compound; space group; case; theory; remark; result; measured
Hf4AlPb; I422; -; MACE-MPA-0 (machine-learned potential); -; volume per atom 21.7 Å3/atom; -
CuP4O11; P-1; -; r²SCAN and HSE06; -; "high-frequency dielectric constant ε_∞ 2.57; ε_ionic 2.76; index of refraction 1.60; birefringence 0.032; normal-incidence reflectivity from ε_∞ 0.054; electronic polarizability 16.1 Å³ per formula unit"; -
NiPbF6; #148; -; SCAN; -; maximum spin magnetic moment on a single atom 1.763 μB; -
MgGaTiO4; #91; -; r²SCAN+U; -; "shear elastic modulus 89.2 GPa; Young's modulus 231 GPa; Poisson coefficient 0.29; ρ_calc 4.62 g/cc; K 187 GPa; A^U 0.21"; -
TlGaSe2; C2/c; -; r²SCAN+rVV10; -; "ρ_calc 6.36 g/cc; cohesive energy E_c 3.32 eV atom⁻¹"; TlGaSe2 (TlSe type, high-pressure form II, I4/mcm): density 6.72 g/cm³ (directly measured density)
Hf2RuIr; #123; -; DFT (r2SCAN); -; "interband part of Im ε(ω) at a photon energy of 3 eV 14; interband part of Im ε(ω) at a photon energy of 5 eV 13"; -
Ti2WO; #129; -; DFT (r2SCAN); -; bulk modulus K 204 GPa; -
Al2Se5; #12; neutral aluminum vacancy defect, 42-atom supercell; rVV10; doubtful: the moment doesn't fit the electron count, so bands are partly filled on this k-mesh; "net μ_spin per cell 0.750 μB; maximum spin magnetic moment on a single atom 0.081 μB"; -
C2N2H5Cl; #36; nanosheet, 3-layer slab; HSE06+D3; -; cleavage energy 0.29 J/m^2; -
BaFeF4; #36; -; r²SCAN+U; -; "nearest-neighbour bond length d(Fe–F) 1.98 Å; nearest-neighbour bond length d(Ba–F) 2.63 Å"; -
HfZr2Pt4Sb4; #121; holes; HSE06 with spin–orbit coupling; -; "peak thermoelectric power factor per relaxation time at room temperature 13 ×10¹⁰ W/(m K² s); peak thermoelectric power factor per relaxation time at 600 K 34 ×10¹⁰ W/(m K² s); peak thermoelectric power factor per relaxation time at 900 K 49 ×10¹⁰ W/(m K² s)"; -
strontium aluminum niobate; #225; lanthanum-on-strontium substitution; hybrid DFT (HSE06); further charges may be stable; "(+/0) level relative to the valence band maximum 4.12 eV; (+/0) level's depth below the conduction band minimum 0.39 eV"; -
VMnCoIr; #47; -; DFT (r2SCAN); -; "electric field gradient V_zz at V 1.53 ×10²¹ V/m²; η_Q(V) 0.41; modulus of the vanadium nuclear quadrupole coupling e²Qq/h 1.92 MHz; highest pure quadrupole resonance frequency of vanadium 0.405 MHz; η_Q(Mn) 0.95"; -
BaEr2S4; #62; -; DFT (r2SCAN); -; mean LO phonon frequency ω_LO 36 meV; -
TiTaMnFe; #216; -; DFT (r2SCAN); -; "interband part of Im ε(ω) at a photon energy of 3 eV 28; interband part of Im ε(ω) at a photon energy of 5 eV 20"; -
TiAlSi; #63; -; PBEsol+DMFT at 600 K with a fixed double counting, paramagnetic; -; "DMFT-calculated electronic gap of the paramagnet 0.0 eV; DFT+DMFT mass enhancement factor 1.15; linear specific-heat coefficient γ (DMFT, per f.u.) 4.2 mJ/(mol K²); DMFT instantaneous local magnetic moment 1.639 μB; local magnetic moment at long times in dynamical mean-field theory 0.14 μB"; -
Fe3Ge; #221; under uniaxial strain of -1% in the [111] direction; DFT-PBEsol; -; "electronic DOS in a window of about ±0.2 eV centered on the Fermi energy 0.771 states/eV per atom; Fermi-surface average of v_F 2.369 10⁵ m/s; degree of spin polarisation around E_F -63.55 %; maximum spin magnetic moment on a single atom 2.134 μB; strain energy E_s 1.083 meV atom⁻¹; stress along the uniaxial loading direction (positive for tension) -3.014 GPa"; unstrained Fe3Ge (Pm-3m): ordered moment 2.2 μB (for Fe, magnetization and Mossbauer spectroscopy)
zinc-blende ZnTe; -; nitrogen-on-tellurium substitution paired with a hydrogen interstitial; DFT (r2SCAN); the host may rearrange around N_Te–H_i(-2); metastable (−/2−) level relative to the valence band maximum 1.38 eV; -
Sr6YMn0.75Sc0.25(BO3)6; P-1; random alloy; r²SCAN+U; -; "average Mn–O nearest-neighbor distance 2.04 Å; average Sc–O nearest-neighbor distance 2.08 Å"; -
Ir6Zn3ZrAl2; Immm; +1.5% biaxial strain in the (100) plane, other dimensions held; DFT (r2SCAN); -; frequency of the lowest Γ-point optical mode (negative values denote imaginary frequencies) 85.51 cm^-1; -
amorphous aluminum zirconium niobium oxide (Zr/(Al+Zr+Nb) = 0.27, Nb/(Al+Zr+Nb) = 0.06); -; -; r²SCAN+rVV10; "a learned potential made the glass; this method failed its lab check; its conductivities tend to be low"; κ_AF(600 K) 1.44 W/m·K; -
Ta3Be2; #127; -; DFT (r2SCAN); -; "CIE 1976 lightness 72; CIE a* 7; CIELAB b* 2; chroma C* 8"; -
TlC3H2Se; #2; -; DFT (r2SCAN); -; "calculated direct band gap 1.78 eV; calculated E_g^SOC 1.46 eV"; -
Y4Mg3Cu2; #12; -; DFT (r2SCAN); -; volume per atom 24.4 Å3/atom; -